{"formula": "trigonal GaAl3AsSb3", "sg": "P3m1", "xc": "SCAN", "energy of formation [eV per atom]": -0.22}
{"formula": "amorphous Nb0.37W0.36La0.2Si0.07O2.445", "xc": "r²SCAN+rVV10", "remark": "a learned potential made the glass", "harmonic heat capacity (500 K) [J/(g K)]": 0.440, "harmonic heat capacity (600 K) [J/(g K)]": 0.457}
{"formula": "HfSi2 (021) (Cmcm)/Ga2AsP (112) (P-4m2) [zincblende (110)]", "xc": "r²SCAN+rVV10", "shortest distance across [Å]": 2.18, "interface dipole [eV]": 0.37}
{"formula": "α-quartz silica", "case": "Hf-Na pair (Hf(Si)–Na(i))", "xc": "HSE06", "remark": "the host may rearrange around Hf_Si–Na_i(-1); the host may rearrange around Na_i(-1)", "binding energy (positive if they attract) (Fermi level at the conduction band's bottom) [eV]": 1.12}
{"formula": "cubic Co2TiGe (110)", "sg": "Fm-3m", "xc": "r2SCAN", "work function [eV]": 4.39}
{"formula": "Fe3C-type Pd3Si", "xc": "BEEF-vdW", "lattice constant a [Å]": 5.934, "lattice constant b [Å]": 7.674, "lattice constant c [Å]": 5.324, "lab value": "a = 5.735, b = 7.555, c = 5.26 Å (diffraction, on the paper's own axes)"}
{"formula": "orthorhombic CsLiHgS2", "sg": "Cmme", "case": "300 K", "xc": "r²SCAN+rVV10", "median speed (heat carriers along the worst direction) [km/s]": 0.94, "median lifetime (heat carriers along the worst direction) [ps]": 11}
{"formula": "monoclinic Ag2HgSnTe3S", "sg": "Cm", "xc": "r²SCAN+rVV10", "electron mass (at 15° from the normal to the bc plane) [m_e]": 0.10, "electron mass (along b) [m_e]": 0.10, "electron mass (at 15° from c) [m_e]": 0.16}
{"formula": "orthorhombic MgNi12B5", "sg": "Immm", "xc": "r2SCAN", "absorption of a small sphere in water (400 to 700 nm) [μm²/μm³]": 18, "absorption of a small sphere in water (700 to 1350 nm) [μm²/μm³]": 4.4}
{"formula": "orthorhombic VSe5", "sg": "Cmcm", "xc": "r²SCAN+rVV10", "density [g/cm³]": 5.17, "energy above competing phases [meV/atom]": 15, "cohesive energy [eV/atom]": 3.49, "states at Fermi level [per eV per atom]": 0.02}
{"formula": "orthorhombic zirconyl nitrate (ZrO(NO3)2)", "sg": "Pnma", "xc": "r²SCAN+rVV10", "calculated band gap [eV]": 3.81}
{"formula": "orthorhombic PdPtCuIn", "sg": "Pmmm", "xc": "r2SCAN", "calculated band gap with spin-orbit coupling [eV]": 0.00}
{"formula": "orthorhombic In4AlP3As2", "sg": "Imm2", "xc": "revTPSS", "remark": "doubtful: it includes the strain energy of another functional's geometry", "energy of formation [eV per atom]": -0.23}
{"formula": "rhombohedral NaHoSe2", "sg": "R-3m", "case": "300 K", "xc": "r²SCAN+rVV10", "median speed (heat carriers along the worst direction) [km/s]": 1.0, "median lifetime (heat carriers along the worst direction) [ps]": 12}
{"formula": "hexagonal BaGeTeO6", "sg": "P-6c2", "xc": "HSE06", "energy of formation [eV per atom]": -1.83}
{"formula": "orthorhombic CrNi2Pd6", "sg": "Fmmm", "xc": "r2SCAN", "energy of formation [eV per atom]": -0.06}
{"formula": "tetragonal Zn2Sc2Zr", "sg": "I4/mmm", "xc": "r²SCAN+SOC", "energy of formation [eV per atom]": -0.18}
{"formula": "tetragonal Li2YbErF8", "sg": "I-4", "xc": "PBEsol", "remark": "4f moments left out", "largest spin moment on one atom [μB]": 2.909}
{"formula": "orthorhombic Ir5Al", "sg": "Cmmm", "xc": "r2SCAN", "electrons per atom (filled shells, Ir 5d)": 7.9, "band centre from the Fermi level (filled shells, Ir 5d) [eV]": -3.67, "electrons per atom (filled shells, Al 3p)": 2.3, "band centre from the Fermi level (filled shells, Al 3p) [eV]": -4.93}
{"formula": "Ca2AgSi3", "sg": "Fmmm", "xc": "r2SCAN", "superconducting temperature at other mu star (0.10) [K]": 0.00, "superconducting temperature at other mu star (0.16) [K]": 0.00}
{"formula": "orthorhombic MgGa6Sn", "sg": "Amm2", "xc": "r2SCAN", "electrons per atom (filled shells, Ga 4s)": 1.3, "band centre from the Fermi level (filled shells, Ga 4s) [eV]": -5.41, "electrons per atom (filled shells, Ga 4p)": 1.9, "band centre from the Fermi level (filled shells, Ga 4p) [eV]": -4.03, "electrons per atom (filled shells, Sn 5s)": 1.5, "band centre from the Fermi level (filled shells, Sn 5s) [eV]": -6.59}
{"formula": "tetragonal Hf2Pd2AlBi", "sg": "I-42d", "xc": "r²SCAN with spin–orbit coupling", "remark": "The undoped crystal's own electrons and holes change the coefficient by 10 μV/K or more up to 10¹⁹ per cm³ at 600 K and up to 10²⁰ at 900 K, and the second set's often at heavier doping and lower temperature too. Those values, of which some even have their sign reversed, hang on the gap, and on giving electrons and holes the same relaxation time. HSE06 gives these bands a gap of 0.56 eV", "undoped carriers of each sign (300 K) [per cm³]": 6e+15, "undoped carriers of each sign (600 K) [per cm³]": 1.6e+18, "undoped carriers of each sign (900 K) [per cm³]": 1.5e+19}
{"formula": "monoclinic Cu3Ti2Ta2O12", "sg": "C2/m", "xc": "r2SCAN", "energy above hull [meV/atom]": 24, "cohesive energy [eV/atom]": 6.15, "density [g/cm³]": 6.79, "formation energy with spin-orbit coupling [eV/atom]": -2.407}
{"formula": "orthorhombic MgAlTiS4", "sg": "Imma", "xc": "r2SCAN", "energy above hull [meV/atom]": 63, "cohesive energy [eV/atom]": 4.58, "density [g/cm³]": 2.77}
{"formula": "Ni5CuGa3", "sg": "P63/mcm", "xc": "r2SCAN", "width of hyperbolic range [eV]": 0.00, "mean interband ε2 from 800 to 2500 nm": 36}
{"formula": "monoclinic cadmium metaniobate (CdNb2O6)", "sg": "C2/m", "xc": "MVS", "calculated smallest direct gap [eV]": 4.077}
{"formula": "monoclinic CuGaSeS", "sg": "Cc", "case": "holes", "xc": "r²SCAN with spin–orbit coupling", "remark": "The undoped crystal's own electrons and holes change the coefficient by 10 μV/K or more up to 10¹⁸ per cm³ at 900 K, and the second set's often at heavier doping and lower temperature too. Those values hang on the gap, and on giving electrons and holes the same relaxation time. r2SCAN usually makes a gap too narrow. HSE06 gives these bands a gap of 1.72 eV", "Seebeck coefficient at 900 K (doping 1e+18 per cm³) [μV/K]": 596, "Seebeck coefficient at 900 K (doping 1e+19 per cm³) [μV/K]": 521, "Seebeck coefficient at 900 K (doping 1e+20 per cm³) [μV/K]": 331, "Seebeck coefficient at 900 K (doping 1e+21 per cm³) [μV/K]": 168}
{"formula": "NbO2F", "sg": "Cc", "case": "(110) surface, ending in half a plane of O over F and Nb and, on the other side, ending in F over half a plane of O and Nb", "xc": "r2SCAN", "mean surface energy [J/m²]": 0.84, "mean tensile surface stress averaged over directions [N/m]": -0.7}
{"formula": "tetragonal FrTaN2", "sg": "I-42d", "xc": "HSE06", "calculated least direct gap [eV]": 3.13, "calculated band gap with spin-orbit coupling [eV]": 3.06, "calculated least direct gap with spin-orbit coupling [eV]": 3.06}
{"formula": "YMg2Cu9", "sg": "P63/mmc", "xc": "r2SCAN", "density [g/cm³]": 6.89, "energy above competing phases [meV/atom]": -9, "cohesive energy [eV/atom]": 3.72, "states at Fermi level [per eV per atom]": 0.39}
{"formula": "monoclinic Mo2Ni3Pt4", "sg": "C2/m", "xc": "r2SCAN", "states at Fermi level with spin-orbit coupling [per eV per atom]": 0.58}
{"formula": "orthorhombic In3BAs4", "sg": "Pmm2", "xc": "r2SCAN", "remark": "without LO-TO splitting", "top optical phonon [cm⁻¹]": 564}